DFT results

a-Al0.4O0.6, B at the Al position, mean over sites by HSE (remark: this method missed its lab check; a learned potential made the glass; only 3 of 6 sites gave a value) => vertical level above valence band (charge +1 to 0) 2.63 eV, vertical level below conduction band (charge +1 to 0) 2.78 eV, vertical level above valence band (charge -1 to 0) 3.43 eV, vertical level below conduction band (charge -1 to 0) 2.03 eV
Cu1 S1 Sc1 Se1(100) surface in C2/m, 18.6 Å film by r²SCAN => surface electron affinity 3.96 eV
Ca2 Cu1 O3 in Immm by HSE => calculated band gap 3.30 eV [experiment: band gap 1.7 eV (electron spectroscopy)]
Mo3PtS4Te4 in R3m by r²SCAN => lattice constant a 7.180 Å, lattice constant c 18.42 Å, density 6.795 g/cm³, mean distance to the nearest neighbour 2.493 Å, mean distance from S to its 3 nearest neighbours 2.385 Å
orthorhombic BeSiN2(120)/orthorhombic InS(010) junction by r2SCAN+rVV10 with HSE06 band edges => valence offset (film less substrate) -1.77 eV, conduction offset (film less substrate) 2.85 eV
ordered In0.5Ga0.5N in P-4m2 by LDA (remark: doubtful: it includes the strain energy of another functional's geometry) => energy of mixing from GaN and InN in the F-43m structure 35.80 meV/atom
interface of ZnxCd1−xSe (x = 0.0625) with MgSe grown on GaSb(001) by HSE06+SOC => electron barrier from the first layer into the second 1.23 eV, hole barrier from the first layer into the second 0.726 eV, calculated first layer's gap 1.40 eV, calculated second layer's gap 3.36 eV
As2 P1 Ru3 Sc3 in P-62m by r²SCAN => unscreened plasma energy of free electrons 3.93 eV, least unscreened plasma energy over polarisations 1.33 eV, lowest plasmon 19.73 eV, sunlight absorbed by an opaque piece 48 %, daylight through a 10 nm film 24 %, width of hyperbolic range 1.06 eV
O7 Os2 Yb2 in Imma by r²SCAN => sizes of spin moments (with spin-orbit coupling, Yb) 0.57 μB, net spin moment (with spin-orbit coupling) 1.65 μB per formula unit
AgCuAlInSe4 in I-4 by r2SCAN+D3(BJ) => hole mass (harmonic mean over directions) 0.223 m_e
ZrTaIr2 in P4/mmm, (110) surface, 4.2 Å film by HSE12s => work function 4.04 eV
Cl9 Cs3 Na1 Ti2 in C2/m by r2SCAN+U+rVV10 => electrons per atom (filled shells, Cs 5p) 6.0, band centre from the Fermi level (filled shells, Cs 5p) -8.54 eV, electrons per atom (filled shells, Ti 3d) 2.5, band centre from the Fermi level (filled shells, Ti 3d) -2.68 eV, electrons per atom (filled shells, Cl 3p) 5.6, band centre from the Fermi level (filled shells, Cl 3p) -4.10 eV